{"formula": "Ga2MnTeS3", "sg": "P1, #1", "xc": "r²SCAN", "remark": "without LO-TO splitting", "highest phonon wavenumber at q = 0 (without LO–TO splitting) [cm^-1]": 342}
{"formula": "GaMnV", "sg": "I4mm, #107", "xc": "MACE-MPA-0 (machine-learned potential)", "remark": "without LO-TO splitting", "highest phonon wavenumber at q = 0 (without LO–TO splitting) [cm^-1]": 273}
{"formula": "CaBiO3", "sg": "R3", "xc": "r²SCAN", "remark": "without LO-TO splitting", "highest phonon wavenumber at q = 0 (without LO–TO splitting) [cm^-1]": 547}
{"formula": "BiZrLaO6", "sg": "P312, #149", "xc": "r²SCAN", "remark": "without LO-TO splitting", "highest phonon wavenumber at q = 0 (without LO–TO splitting) [cm^-1]": 625}
{"formula": "Re2GdBa3O9", "sg": "P63/mmc, #194", "xc": "r²SCAN", "remark": "without LO-TO splitting", "highest phonon wavenumber at q = 0 (without LO–TO splitting) [cm^-1]": 798}
{"formula": "Mo2Nb", "sg": "Cmcm, #63", "case": "under an applied pressure of 6 GPa", "xc": "HSE06", "remark": "without LO-TO splitting", "highest phonon wavenumber at q = 0 (without LO–TO splitting) [cm^-1]": 282}
{"formula": "ZnMn3O7", "sg": "R-3", "xc": "r²SCAN+U", "remark": "without LO-TO splitting", "highest phonon wavenumber at q = 0 (without LO–TO splitting) [cm^-1]": 708}
{"formula": "Ga2Rb2SiGe", "sg": "P-6m2, #187", "case": "+3% (0001) biaxial strain", "xc": "MACE-MPA-0 (machine-learned potential)", "remark": "without LO-TO splitting", "highest phonon wavenumber at q = 0 (without LO–TO splitting) [cm^-1]": 246}
{"formula": "Li2K2SeTe", "sg": "P4mm, #99", "case": "[110] axis strained uniaxially by -2.4%", "xc": "PET-OMat-S (machine-learned potential)", "remark": "without LO-TO splitting", "highest phonon wavenumber at q = 0 (without LO–TO splitting) [cm^-1]": 342}
{"formula": "rutile GeO2", "sg": "P42/mnm", "case": "-1.5% biaxial strain in the (110) plane", "xc": "r²SCAN", "remark": "without LO-TO splitting", "highest phonon wavenumber at q = 0 (without LO–TO splitting) [cm^-1]": 890, "experiment": "unstrained GeO2 (rutile-type, P42/mnm): highest zone-centre phonon 873 cm⁻¹ (300 K, micro-Raman spectroscopy)"}
{"formula": "V2MoS6", "sg": "R-3, #148", "case": "[11-20] axis strained uniaxially by +0.8%", "xc": "rVV10", "remark": "without LO-TO splitting", "highest phonon wavenumber at q = 0 (without LO–TO splitting) [cm^-1]": 411}
{"formula": "Sr5Se4Te", "sg": "Immm, #71", "case": "with the lattice vectors of Ba5Se4Te", "xc": "PBEsol", "remark": "without LO-TO splitting", "highest phonon wavenumber at q = 0 (without LO–TO splitting) [cm^-1]": 147}
{"formula": "Hf2SrBaO6", "sg": "R3m, #160", "xc": "PBEsol", "remark": "without LO-TO splitting", "highest phonon wavenumber at q = 0 (without LO–TO splitting) [cm^-1]": 837}
{"formula": "La2HfZrN2O4", "sg": "C2", "xc": "PBEsol", "remark": "without LO-TO splitting", "highest phonon wavenumber at q = 0 (without LO–TO splitting) [cm^-1]": 816}
{"formula": "SrO2 (strontium dioxide)", "sg": "Cmcm, #63", "xc": "r²SCAN+D3(BJ)", "remark": "without LO-TO splitting", "highest phonon wavenumber at q = 0 (without LO–TO splitting) [cm^-1]": 889, "experiment": "SrO2 (I4/mmm): highest zone-centre phonon 865 cm⁻¹ (powder, Raman)"}
{"formula": "BeZn4Se4Te", "sg": "Cm", "xc": "r²SCAN", "remark": "without LO-TO splitting", "highest phonon wavenumber at q = 0 (without LO–TO splitting) [cm^-1]": 463}
{"formula": "NbBiF10", "sg": "P-1, #2", "xc": "r²SCAN+rVV10", "remark": "without LO-TO splitting", "highest phonon wavenumber at q = 0 (without LO–TO splitting) [cm^-1]": 755}
{"formula": "NaKS", "sg": "Pnma, #62", "case": "with the lattice vectors of KCuS", "xc": "r²SCAN", "remark": "without LO-TO splitting", "highest phonon wavenumber at q = 0 (without LO–TO splitting) [cm^-1]": 409}
{"formula": "HgNiRhCd", "sg": "F-43m, #216", "xc": "HSE06", "remark": "without LO-TO splitting", "highest phonon wavenumber at q = 0 (without LO–TO splitting) [cm^-1]": 186}
{"formula": "Sn2AuNi2", "sg": "P3m1, #156", "case": "under an applied pressure of 3 GPa", "xc": "WC", "remark": "without LO-TO splitting", "highest phonon wavenumber at q = 0 (without LO–TO splitting) [cm^-1]": 263}
{"formula": "AlNb2C", "sg": "R-3m, #166", "case": "-1.5% (0001) biaxial strain", "xc": "HSE06", "remark": "without LO-TO splitting", "highest phonon wavenumber at q = 0 (without LO–TO splitting) [cm^-1]": 693}
{"formula": "BaZnF4 (barium zinc fluoride)", "sg": "Cmc21, #36", "xc": "r²SCAN", "remark": "without LO-TO splitting", "highest phonon wavenumber at q = 0 (without LO–TO splitting) [cm^-1]": 485}
{"formula": "ZrHg3Se2Cl6", "sg": "P21/c, #14", "xc": "r²SCAN+rVV10", "remark": "without LO-TO splitting", "highest phonon wavenumber at q = 0 (without LO–TO splitting) [cm^-1]": 325}
{"formula": "Cd2Mg2Se2TeS", "sg": "P1, #1", "xc": "r²SCAN", "remark": "without LO-TO splitting", "highest phonon wavenumber at q = 0 (without LO–TO splitting) [cm^-1]": 322}
{"formula": "HgZn3S2Se2", "sg": "R3m, #160", "xc": "Stillinger-Weber (force field)", "remark": "without LO-TO splitting", "highest phonon wavenumber at q = 0 (without LO–TO splitting) [cm^-1]": 432}
{"formula": "La2LiHO3", "sg": "Immm, #71", "xc": "r²SCAN", "remark": "without LO-TO splitting", "highest phonon wavenumber at q = 0 (without LO–TO splitting) [cm^-1]": 1349}
{"formula": "BeCdSe2", "sg": "Pmc21", "xc": "PET-OMAD-S (machine-learned potential)", "remark": "without LO-TO splitting", "highest phonon wavenumber at q = 0 (without LO–TO splitting) [cm^-1]": 517}
{"formula": "K3B12H12Br", "sg": "R-3m, #166", "xc": "r²SCAN", "remark": "without LO-TO splitting", "highest phonon wavenumber at q = 0 (without LO–TO splitting) [cm^-1]": 2627}
{"formula": "CdAs2 (cadmium diarsenide)", "sg": "I4122, #98", "case": "-3% (110) biaxial strain", "xc": "HSE06", "remark": "without LO-TO splitting", "highest phonon wavenumber at q = 0 (without LO–TO splitting) [cm^-1]": 272}
{"formula": "Ga3Ru2Y2", "sg": "C2/m, #12", "xc": "SevenNet-l3i5 (machine-learned potential)", "remark": "without LO-TO splitting", "highest phonon wavenumber at q = 0 (without LO–TO splitting) [cm^-1]": 223}
{"formula": "BaRuOF4", "sg": "Pbcm", "xc": "r²SCAN", "remark": "without LO-TO splitting", "highest phonon wavenumber at q = 0 (without LO–TO splitting) [cm^-1]": 742}
{"formula": "Co3Si", "sg": "P63/mmc, #194", "case": "[0001] axis strained uniaxially by +2.4%", "xc": "PBEsol", "remark": "without LO-TO splitting", "highest phonon wavenumber at q = 0 (without LO–TO splitting) [cm^-1]": 359}